Calculated properties

Task: estimate the r²SCAN result for the Sc-Mn-Co compound Sc6MnCo5 in Immm.
Answer: μ_Mn 3.68 Bohr magnetons

Task: estimate the r²SCAN result for copper vanadium selenide (CuV2Se4) in Pm.
Answer: μ_Cu -0.12 Bohr magnetons

Task: estimate the r²SCAN result for cobalt iron silicide (Co2FeSi) in P4/mmm.
Answer: μ_Co 1.47 Bohr magnetons, μ_Fe 3.16 Bohr magnetons and μ_Si -0.04 Bohr magnetons
Experiment gives Co2FeSi (L2_1 full Heusler, Fm-3m) an ordered moment of 1.2 μB (for Co, 300 K, XMCD at L2) and an ordered moment of 2.6 μB (for Fe, 300 K, XMCD at L2).

Task: estimate the r2SCAN+rVV10 result for lithium plutonium bromide (LiPuBr5) in C2/c.
Answer: μ_Pu 4.04 Bohr magnetons